First-principles data

GaO8Sc2SiY [Cm] / MACE-MPA-0 (machine-learned potential) / lowest optical phonon at the zone centre (negative if imaginary): -222.1 cm⁻¹
As2BaLi2 [I4/mmm] / r2SCAN / calculated band gap: 0.4 eV
GeSiC2 [P-4m2], -1% uniaxial strain along [001] / PBEsol / bulk modulus: 208 GPa
AgAl2Cl8Na [I-4] / HSE06 / calculated least direct gap: 5.57 eV
Co3Ni2Zn [P4/mmm] / r2SCAN / density: 9.05 g/cm³ / energy above competing phases: 37 meV/atom / cohesive energy: 4.22 eV/atom / states at Fermi level: 0.57 per eV per atom
cobaltous carbonate (CoCO3) [R-3c] / r2SCAN / energy of formation: -1.4 eV per atom [experiment: formation enthalpy -1.478 eV/atom (298 K)]
B2C2InNa [P-3m1], at 3 GPa / PET-OMat-S (machine-learned potential) / volume: 11 Å³ per atom
Ge2Na2O7Ti [P-1] / r2SCAN / net moment: 0.0 μB per atom
Cl6CsNiW [P3m1] / r²SCAN+U+rVV10 / volume: 30 Å³ per atom
AgKLa2Se4 [Imma] / r2SCAN / energy of formation: -1.7 eV per atom
dicalcium nitride hydride (Ca2NH) [Fd-3m] / r2SCAN / density: 2.48 g/cm³ / energy above competing phases: -44 meV/atom / cohesive energy: 3.77 eV/atom
orthorhombic barium difluoride / HSE06 / calculated least direct gap: 9.11 eV [experiment: BaF2 (Fm-3m): smallest direct gap 11.0 eV (far-UV reflectance)]